formula, space group, system, functional, remark, net spin moment [μB/atom], lab value
rhombohedral Nb4Pb2C3 (niobium lead carbide), #166, -, r2SCAN, -, 0.00, -
VPd5Pt6, Immm, -, r2SCAN, -, 0.01, -
Er2Rh2Al, Immm, -, r2SCAN, 4f moments left out, 0.00, -
rhombohedral Na6CoCl8 (sodium cobalt chloride), #166, -, r2SCAN+U, -, 0.00, -
rhombohedral ordered In0.2Ga0.8Sb, #160, -, r2SCAN+rVV10, -, 0.00, -
cubic intermetallic Fe3Zn, #221, -, r2SCAN, -, 1.95, -
normal spinel Mg2O4Sn, -, -, r2SCAN, -, 0.00, -
orthorhombic intermetallic FeRhAu, #63, -, r2SCAN, -, 1.38, -
tetragonal intermetallic Pt8NiPd, #83, -, HSE06, -, 0.55, -
monoclinic Cs3Cr2Se4 (cesium chromium selenide), #15, -, r2SCAN+rVV10, -, 0.78, -
hexagonal intermetallic ScTi5, #189, -, r2SCAN, -, 0.00, -
tetragonal InSn2Cl5 (indium tin chloride), #140, -, r2SCAN+rVV10, -, 0.00, -
monoclinic PbTcO3 (lead technetium oxide), #15, -, r2SCAN, -, 0.00, -
monoclinic BaCaGdO6Sb, #15, -, r2SCAN, -, 0.00, -
tetragonal intermetallic VAu, #129, -, r2SCAN+SOC, -, 0.44, -
FeCo4Pt6Ni, Pmm2, -, HSE06, doubtful: the cell isn't fully relaxed, 1.34, -
tetragonal KRaUO4 (potassium radium uranium oxide), #107, -, r2SCAN+U, -, 0.00, -
orthorhombic intermetallic NiPt, #38, -, PBEsol, -, 0.55, "Ni0.5Pt0.5 (alloy, Fm-3m): saturation moment per atom 0.22 μB (average moment per atom)"
CdSbP, P41212, -, HSE06, -, 0.00, -
tetragonal Heusler FeRh2Sn, -, -, vdW-DF3-opt2, -, 0.96, saturation moment per atom 0.925 μB
ScZr2Zn9, R-3m, -, r2SCAN, -, 0.18, -
tetragonal AlCo2Hf2InIr2, #115, -, r2SCAN, -, 0.00, -
orthorhombic intermetallic ZrVCr, #74, -, r2SCAN, -, 0.00, -
KFeO6Cl, P312, at 5 GPa, MS2, -, 0.22, -
trigonal BaCaMn2Cl8 (barium calcium manganese chloride), #147, -, r2SCAN+U+rVV10, -, 0.00, -
EuO, Fm-3m, -, r2SCANh, -, 3.50, "saturation moment per atom 3.4 μB (NaCl type, 0 K)"
triclinic S3Se3VZr2, #1, -, r2SCAN, -, 0.11, -
monoclinic Tl3LaCe2Se6 (thallium lanthanum cerium selenide), #12, -, r2SCAN+rVV10, -, 0.00, -
trigonal Sr3Al2TiO9 (strontium aluminum titanium oxide), #164, -, r2SCAN, -, 0.13, -
AlB2-type B2Mn, -, -, HSE06, in its own antiferromagnetic order, 0.00, "saturation moment per atom 0.19 μB (per Mn atom, corrected for Mn3B4 impurity)"
monoclinic intermetallic CrNi2Ga2, #12, -, r2SCAN, -, 0.02, -
tetragonal intermetallic Ni2Be2Ga, #139, -, r2SCAN, -, 0.00, -